Crystal & Symmetry & System & Method & Remark & Volume per atom [Å^3/atom] & measured \\
\hline
FeRuSiZr & F-43m & - & r2SCAN & - & 13.9 & - \\
Ir2Se3 & R-3c & - & r2SCAN & - & 19.1 & - \\
B12MgSi2 & Pnma & - & r2SCAN & - & 9.4 & volume = 9.35 Å³/atom (diffraction) \\
Ba2MgSn3 & Cm & - & r2SCAN & - & 35.4 & - \\
ClF6Na & C2/m & - & r2SCAN & - & 14.6 & - \\
LaMn2Ge2N & Cmmm & -1% biaxial strain in the (001) plane & PBEsol & - & 14.5 & - \\
CdInPSe & R3m & - & r2SCAN+rVV10 & - & 26.8 & - \\
AtBr3Fr4 & Cmmm & - & r2SCAN+rVV10 & - & 53.3 & - \\
Fe4PtZr5 & P4/mmm & ferromagnetic configuration & rMS-RPBEl & doubtful & 16.6 & - \\
Fe2Ni6Ir & C2/m & - & r2SCAN & - & 11.3 & - \\
Al3CuNi3 & R3m & - & r2SCAN & - & 12.4 & - \\
CoNi5 & C2/m & - & r2SCAN & - & 10.5 & - \\
CoGa2Ni & P4/mmm & 1:1 superlattice & LDA & - & 11.3 & - \\
Cu5Mg & P6/mmm & - & r2SCAN & - & 13.6 & - \\
KC2Sb & Immm & - & r2SCAN & - & 22.1 & - \\
CoCuNi2Pd4 & P4mm & biaxially strained by +1% in the (001) plane & PBEsol & - & 12.8 & - \\